Computed values

Ba2AuCu (R3m) (-2.4% uniaxial strain along [1-100]) was studied in TM, where its theoretical band gap equals 0.00 eV.

Within r²SCAN, D024 ZrPd$_3$ is found to have a percent change of axes for 1 percent of volume (a) of 0.33 and a percent change of axes for 1 percent of volume (c) of 0.34.

Within PET-MAD-S 1.6 (machine-learned potential), InGa4As4Sb (Imm2) is found to have a lowest optical phonon at the zone centre (negative if imaginary) of 50.20 cm⁻¹, a mean lattice thermal conductivity at 300 K of 17.68 W/(m K) and a mean lattice thermal conductivity at 300 K with a single isotope of each element of 17.90 W/(m K).

Within r²SCAN, ScTiCoIr (F-43m, no. 216) is found to have a sizes of spin moments (with spin-orbit coupling, Ti) of 0.22 μB, a sizes of spin moments (with spin-orbit coupling, Co) of 1.54 μB, a sizes of spin moments (with spin-orbit coupling, Ir) of 0.16 μB and a net spin moment (with spin-orbit coupling) of 1.01 μB per formula unit.

Within r²SCAN, La$_3$Si$_2$O$_8$Cl (C2/c, no. 15) is found to have a rms displacement along one axis at 298 K (La) of 0.077 Å, a rms displacement along one axis at 298 K (Si) of 0.070 Å, a rms displacement along one axis at 298 K (O) of 0.092 Å and a rms displacement along one axis at 298 K (Cl) of 0.194 Å.

Ca$_2$FeTa$_2$O$_8$ (C2/c, no. 15) was studied in r²SCAN+U, where its electrons per atom (filled shells, Fe 3d) equals 6.1, its band centre from the valence band top (filled shells, Fe 3d) equals -3.28 eV, its electrons per atom (filled shells, Ta 5d) equals 2.4, its band centre from the valence band top (filled shells, Ta 5d) equals -5.04 eV, its electrons per atom (filled shells, O 2p) equals 5.1 and its band centre from the valence band top (filled shells, O 2p) equals -3.69 eV.

Within r²SCAN+rVV10, Fr$_2$TlYI$_6$ (Fm-3m, no. 225) is found to have an electrons per atom (filled shells, Tl 6s) of 1.9, a band centre from the valence band top (filled shells, Tl 6s) of -3.65 eV, an electrons per atom (filled shells, Tl 6p) of 1.1, an electrons per atom (filled shells, Y 4d) of 1.8, an electrons per atom (filled shells, I 5p) of 5.4 and a band centre from the valence band top (filled shells, I 5p) of -1.39 eV.

Within PBEsol, BaPd$_4$O$_8$ (R-3m, no. 166) is found to have a formation energy of -0.81 eV/atom.

Within r²SCAN, AgInSeS (Pm, no. 6) is found to have a volume of 26.6 Å³/atom.

Holes in SrO$_2$ (C2/c, no. 15) was studied in HSE06+SOC, where its Seebeck coefficient at 900 K (doping 1e+18 per cm³) equals 895 μV/K, its Seebeck coefficient at 900 K (doping 1e+19 per cm³) equals 696 μV/K, its Seebeck coefficient at 900 K (doping 1e+20 per cm³) equals 498 μV/K and its Seebeck coefficient at 900 K (doping 1e+21 per cm³) equals 301 μV/K.

LaPd$_4$Ga$_2$ (P4$_2$/mnm, no. 136) was studied in r²SCAN, where its interband ε2 (3 eV) equals 13 and its interband ε2 (5 eV) equals 5.9.

Within r²SCAN+rVV10 shifted to the HSE06 gap, KAgPuSe$_3$ (Cmcm, no. 63) is found to have a refractive index at 589 nm (along a) of 2.38, a refractive index at 589 nm (along b) of 2.63 and a refractive index at 589 nm (along c) of 2.33.

CaY$_4$Rh$_5$ (P4/mmm, no. 123) was studied in r²SCAN, where its states at the Fermi level equals 0.38 per eV per atom.

Within r²SCAN+rVV10, Ca$_2$La$_2$Sb$_2$N (I4/mmm, no. 139) is found to have an interband ε2 (3 eV) of 8.8 and an interband ε2 (5 eV) of 7.7.

The point defect H$_{i}$ in BiInTe$_2$ (R3m, no. 160) was studied in r²SCAN+rVV10 with HSE06 band edges (remark: The perfect crystal gains by a distortion that a defect or a carrier set off in another calculation, so it is probably unstable at 0 K, and these numbers are for the undistorted form), where its transition level above valence band (0/-1) equals 0.00 eV and its transition level below conduction band (0/-1) equals 0.15 eV.

Within HSE06, the point defect N$_{P}$ (site 3 of 5) in ordered In$_{0.75}$Al$_{0.25}$P$_{0.625}$As$_{0.375}$ (P1, no. 1) (1 out of 10) is found to have a theoretical widest gap near the Fermi level of 0.965 eV and a theoretical gap between filled and empty levels of 0.965 eV.

Within r²SCAN+rVV10, Ba$_4$InTe$_5$ (I4, no. 79) is found to have an elastic constant (C11) of 64.5 GPa, an elastic constant (C12) of 19.3 GPa, an elastic constant (C13) of 10.2 GPa, an elastic constant (C33) of 67.6 GPa, an elastic constant (C44) of 9.3 GPa and an elastic constant (C66) of 16.9 GPa.

cubic TiS2 (Fd-3m) (start: HSE06) was studied in G₀W₀@HSE06, where its least direct gap by G0W0 from HSE06 equals 0.41 eV and its excess of the least direct gap over the band gap by G0W0 from HSE06 equals 0.00 eV.

Within r²SCAN, La$_6$Al$_2$Ge (P-62m, no. 189) (remark: metallic, and in good metals electrons carry most of the heat) is found to have a bulk over shear modulus of 2.54, a longitudinal sound speed of 3.36 km/s, a transverse sound speed of 1.71 km/s, a mean sound speed of 1.91 km/s, a Debye temperature of 180 K and a minimum lattice thermal conductivity of 0.38 W/(m K).

The (103) surface of Fe$_3$Ni$_2$ (P4/mmm, no. 123) was studied in r²SCAN, where its surface energy equals 2.52 J/m2.

Within r²SCAN, Ta2MoCo9 (P4/mmm) is found to have a magnetic moment of 0.38 μB/atom.

Experimentally, AgGaO2 (R-3m) has a bulk modulus of 169 GPa (3-layer polytype, powder, synchrotron XRD to 9.7 GPa). delafossite AgGaO$_2$ (R-3m, no. 166) was studied in r²SCAN, where its bulk modulus equals 160 GPa.

Within r²SCAN, BaFeGe3 (I4mm) is found to have a magnetic moment of 0.00 μB/atom.

Within r²SCAN, MgTiNi$_2$Bi$_2$ (I-42d, no. 122) is found to have an electronic permittivity of 26.3, an ionic permittivity of 6.35, a refractive index of 5.13, a birefringence of 0.020, a reflectance below the gap of 0.454 and an electronic polarisability of 24.3 Å³ per formula unit.

Fe$_2$CoAlC (P4/mmm, no. 123) (at a pressure of 6 GPa) was studied in LDA (remark: doubtful), where its volume equals 9.5 Å³/atom.

Within r²SCAN, LiAc2PdO6 (P21/c) is found to have a magnetisation of 0.093 T and a spin polarisation at Fermi level of -100 %.

La3Te4 (I-43d) was studied in r²SCAN, where its superconducting temperature at other mu star (0.10) equals 5.7 K and its superconducting temperature at other mu star (0.16) equals 3.7 K.

Within r²SCAN shifted to the HSE06 gap, Li3Sm2TmSe6 (C2/m) is found to have a refractive index at long wavelengths of 2.48, an electronic permittivity of 6.15, a refractive index at 589 nm of 2.66, a birefringence at long wavelengths of 0.112, a birefringence at 589 nm of 0.153 and an onset of direct absorption at 1 per μm of 3.37 eV.

Within r²SCAN with HSE06 band edges, iridium on a SiGe (001) substrate is found to have an electron barrier of 0.839 eV and a hole barrier of 0.195 eV.

Within G₀W₀@HSE06, ordered Cd$_{0.8}$Zn$_{0.2}$S (R3m, no. 160) is found to have a least direct gap by G0W0 from HSE06 of 2.72 eV and an excess of the least direct gap over the band gap by G0W0 from HSE06 of 0.00 eV.

TiAgZnAl (Pmmm) was studied in HSE06 (remark: doubtful: it relaxed to a cell whose proportions differ from the given one's by over 8%), where its volume equals 16.0 Å³/atom.

Within r²SCAN, LaZnAl2 (Pnma) is found to have a colour CIELAB (L*) of 79, a colour CIELAB (a*) of -2, a colour CIELAB (b*) of -1 and a colour CIELAB (C*) of 2.